Simulation summary

Within r²SCAN+U, orthorhombic BBiNiO4 (space group Pnma) is found to have a shear modulus of 31 GPa and an E-modulus of 86 GPa.

Within r²SCAN, monoclinic CuGeO6Te (space group C2) is found to have a bulk modulus B of 140 GPa.

Within GGA-PBEsol, B2 AuZn (space group Pm-3m) is found to have an average DOS within approximately ±0.2 eV of the Fermi level of 0.233 states/eV per atom, a Fermi velocity averaged over the Fermi surface of 15.21 10⁵ m/s, an intraband plasma frequency ω_p (isotropic average) of 9.484 eV and a directionally averaged resistivity–mean free path product of 8.166 10⁻¹⁶ Ω m².

Within DFT-LDA, D022-Ga3Ti (+1% biaxial strain in the (001) plane, other dimensions held) is found to have an average DOS within approximately ±0.2 eV of the Fermi level of 0.381 states/eV per atom, a Fermi velocity averaged over the Fermi surface of 5.263 10⁵ m/s, a strain energy of 3.080 meV per atom and an average in-plane stress (tensile positive) of 3.014 GPa.

Bi(IO3)3 (space group R-3) was studied in r²SCAN+rVV10, where its mean atomic volume equals 15.9 Å3/atom. Measurements on Bi(IO3)3 (P21/c) find a volume of 15.37 Å³/atom (diffraction).

trigonal RhRu2 (space group P-3m1) was studied in CHGNet 0.3.0 (machine-learned potential), where its C11 equals 392.3 GPa, its C12 equals 238.3 GPa, its C13 equals 219.1 GPa, its C33 equals 436.6 GPa and its C44 equals -358.8 GPa.

The (11-20) surface of Ga2NP (space group P3m1) (5.3 Å film) was studied in GGA-PBE, where its VBM depth below vacuum equals 5.40 eV.

monoclinic Co2Cs2O5 (space group Cm) was studied in r²SCAN+U, where its D_calc equals 3.79 g cm⁻³ and its ΔE vs. competing phases equals 104 meV per atom.

CsCl-type RhZn was studied in r²SCAN, where its D_calc equals 10.50 g cm⁻³, its E_coh per atom equals 3.89 eV per atom and its DOS(E_F) equals 0.47 per eV per atom.

Within GGA-PBEsol, trigonal BMoSiW (space group P3m1) is found to have a lowest Γ-point phonon frequency excluding acoustic modes (imaginary reported as negative) of 171.3 1/cm.

Within GGA-PBE, tetragonal BiCsRh2Sb(001) (space group I4mm) (another cut) is found to have a surface energy per unit area of 0.27 J m⁻².

tetragonal lutetium oxyiodide (space group P4/ncc) was studied in r²SCAN+rVV10, where its D_calc equals 7.38 g cm⁻³, its ΔE vs. competing phases equals 13 meV per atom and its E_coh per atom equals 5.90 eV per atom.

Within r²SCAN+rVV10, InPb3 (space group Pm-3m) is found to have a calculated E_g of 0.00 eV.

orthorhombic BiIO6Th (space group Pca21) was studied in r²SCAN+D4, where its ε_s equals 30.5.

Within GGA-PBE, zinc(II) selenide (-1.6% uniaxial strain along [001]) is found to have a mean atomic volume of 24.1 Å3/atom. In experiments on unstrained ZnSe (F-43m), the volume is 22.76 Å³/atom (diffraction).

Within GGA-PBEsol, wurtzite BeO (space group P63mc) (-0.5% biaxial strain in the (0001) plane) is found to have a calculated minimum vertical band gap of 7.620 eV. When unstrained BeO (P63mc) is measured, the band gap is 10.59 eV (ground-state structure, not zinc-blende).

Within r²SCAN, Na5(BF4)2F3 (space group P3) is found to have a D_calc of 2.37 g cm⁻³ and an E_coh per atom of 4.52 eV per atom.

orthorhombic Br3Cs2I3Mo (space group Amm2) was studied in r²SCAN+rVV10, where its D_calc equals 4.63 g cm⁻³, its ΔE vs. competing phases equals 56 meV per atom and its E_coh per atom equals 2.97 eV per atom.

Within r²SCAN+rVV10, orthorhombic Pd3Rb2Se4 (space group Fmmm) is found to have a calculated E_g of 0.95 eV.

Within GGA-PBE, magnesia is found to have a VRH shear modulus G of 117.8 GPa, an E_Hill of 280.1 GPa, a C11 of 269.5 GPa, a C12 of 89.94 GPa, a C44 of 141.4 GPa and an isotropic Poisson ratio (VRH) of 0.188. In experiments on it, the shear modulus is 130.8 GPa (periclase, single crystal, 298 K, Hill average from single-crystal moduli), the Young's modulus is 320 GPa (cubic), the C11 is 286 GPa (single crystal, 293 K, ultrasonic), the C12 is 95.1 GPa (rock salt, single crystal, 300 K, Brillouin light scattering with XRD), the C44 is 156.13 GPa (single crystal, 298 K) and the Poisson's ratio is 0.18 (rock salt, 293 K).

trigonal AgTe2Tm (space group P-3m1) was studied in r²SCAN+rVV10, where its D_calc equals 7.93 g cm⁻³ and its ΔE vs. competing phases equals 8 meV per atom. Experiment gives AgTe2Tm (trigonal, CuScS2 type, P3m1) a density of 7.93 g/cm³ (X-ray).

Within vdW-DF-cx, trigonal Ge2I2Te (space group P-3m1) is found to have a magnetic moment per atom of 0.00 Bohr magnetons per atom.

Within PET-OMAD-S (machine-learned potential), cubic ordered K0.75Na0.25H (space group Pm-3m) is found to have a mean atomic volume of 20.2 Å3/atom.

Within HSE06@PBE, cristobalite-type boron phosphate (space group I-4) is found to have a calculated E_g of 9.40 eV.